{"formula": "Mn-Co-Ga compound Mn2CoGa", "sg": "Imm2", "xc": "DFT (r2SCAN)", "frequency-pressure slope of the highest phonon mode [cm-1/GPa]": 4.1, "mode gamma of the highest-energy phonon": 1.70, "lowest mode Grüneisen parameter γi, excluding modes below 50 cm-1": 1.29, "volumetric elastic modulus [GPa]": 115}
{"formula": "barium bismuth oxide Ba5Bi2O2", "sg": "P4/mmm", "xc": "r2SCAN+rVV10", "frequency-pressure slope of the highest phonon mode [cm-1/GPa]": 4.7, "mode gamma of the highest-energy phonon": 0.54, "lowest mode Grüneisen parameter γi, excluding modes below 50 cm-1": 0.54, "volumetric elastic modulus [GPa]": 40}
{"formula": "antiperovskite Ba3SnO", "sg": "Pm-3m", "xc": "r2SCAN+rVV10", "frequency-pressure slope of the highest phonon mode [cm-1/GPa]": 9.1, "mode gamma of the highest-energy phonon": 2.19, "lowest mode Grüneisen parameter γi, excluding modes below 50 cm-1": 1.1, "volumetric elastic modulus [GPa]": 42}
{"formula": "Ta-W compound Ta5W3", "sg": "P4/mmm", "xc": "DFT (r2SCAN)", "frequency-pressure slope of the highest phonon mode [cm-1/GPa]": 1.5, "mode gamma of the highest-energy phonon": 1.83, "lowest mode Grüneisen parameter γi, excluding modes below 50 cm-1": 1.45, "volumetric elastic modulus [GPa]": 238}
{"formula": "Zn2TeSe", "sg": "I-42d", "xc": "r2SCAN+rVV10", "frequency-pressure slope of the highest phonon mode [cm-1/GPa]": 7.2, "mode gamma of the highest-energy phonon": 1.99, "lowest mode Grüneisen parameter γi, excluding modes below 50 cm-1": -1.4, "volumetric elastic modulus [GPa]": 59}
{"formula": "Ag2MnGeS4", "sg": "I-4", "xc": "DFT (r2SCAN)", "frequency-pressure slope of the highest phonon mode [cm-1/GPa]": 7.2, "mode gamma of the highest-energy phonon": 1.20, "lowest mode Grüneisen parameter γi, excluding modes below 50 cm-1": 0.3, "volumetric elastic modulus [GPa]": 62}
{"formula": "La6Ni6P17", "sg": "I-43m", "xc": "DFT (r2SCAN)", "frequency-pressure slope of the highest phonon mode [cm-1/GPa]": 4.2, "mode gamma of the highest-energy phonon": 1.05, "lowest mode Grüneisen parameter γi, excluding modes below 50 cm-1": 0.4, "volumetric elastic modulus [GPa]": 106}
{"formula": "SnB2O3F2", "sg": "P31m", "xc": "r2SCAN+rVV10", "frequency-pressure slope of the highest phonon mode [cm-1/GPa]": -9.2, "mode gamma of the highest-energy phonon": -0.54, "lowest mode Grüneisen parameter γi, excluding modes below 50 cm-1": -0.58, "volumetric elastic modulus [GPa]": 60}
{"formula": "B2S2O9", "sg": "C2", "xc": "r2SCAN+rVV10", "frequency-pressure slope of the highest phonon mode [cm-1/GPa]": 5.3, "mode gamma of the highest-energy phonon": 0.11, "lowest mode Grüneisen parameter γi, excluding modes below 50 cm-1": -0.06, "volumetric elastic modulus [GPa]": 30}
{"formula": "Ca2CuO3", "sg": "Immm", "xc": "DFT (r2SCAN)", "frequency-pressure slope of the highest phonon mode [cm-1/GPa]": 8.2, "mode gamma of the highest-energy phonon": 1.48, "lowest mode Grüneisen parameter γi, excluding modes below 50 cm-1": 0.5, "volumetric elastic modulus [GPa]": 120}
{"formula": "Sc2TeO6", "sg": "P321", "xc": "DFT (r2SCAN)", "frequency-pressure slope of the highest phonon mode [cm-1/GPa]": 4.9, "mode gamma of the highest-energy phonon": 1.06, "lowest mode Grüneisen parameter γi, excluding modes below 50 cm-1": -0.6, "volumetric elastic modulus [GPa]": 168}
{"formula": "Zr-Cu-Bi compound Zr5CuBi3", "sg": "P6_3/mcm", "xc": "DFT (r2SCAN)", "frequency-pressure slope of the highest phonon mode [cm-1/GPa]": 4.0, "mode gamma of the highest-energy phonon": 1.79, "lowest mode Grüneisen parameter γi, excluding modes below 50 cm-1": 1.0, "volumetric elastic modulus [GPa]": 111}
{"formula": "rocksalt ScN", "xc": "DFT (r2SCAN)", "frequency-pressure slope of the highest phonon mode [cm-1/GPa]": 4.2, "mode gamma of the highest-energy phonon": 3.02, "lowest mode Grüneisen parameter γi, excluding modes below 50 cm-1": 3.02, "volumetric elastic modulus [GPa]": 213, "observed": "bulk modulus 221 GPa (powder, synchrotron XRD in a diamond anvil cell to 53.9 GPa)"}
{"formula": "niobium selenide Nb5Se4", "sg": "I4/m", "xc": "DFT (r2SCAN)", "frequency-pressure slope of the highest phonon mode [cm-1/GPa]": 2.8, "mode gamma of the highest-energy phonon": 1.33, "lowest mode Grüneisen parameter γi, excluding modes below 50 cm-1": 0.0, "volumetric elastic modulus [GPa]": 122}
{"formula": "strontium vanadium oxide Sr3VO6", "sg": "Cmc2_1", "xc": "DFT (r2SCAN)", "frequency-pressure slope of the highest phonon mode [cm-1/GPa]": 3.5, "mode gamma of the highest-energy phonon": 0.26, "lowest mode Grüneisen parameter γi, excluding modes below 50 cm-1": 0.0, "volumetric elastic modulus [GPa]": 62}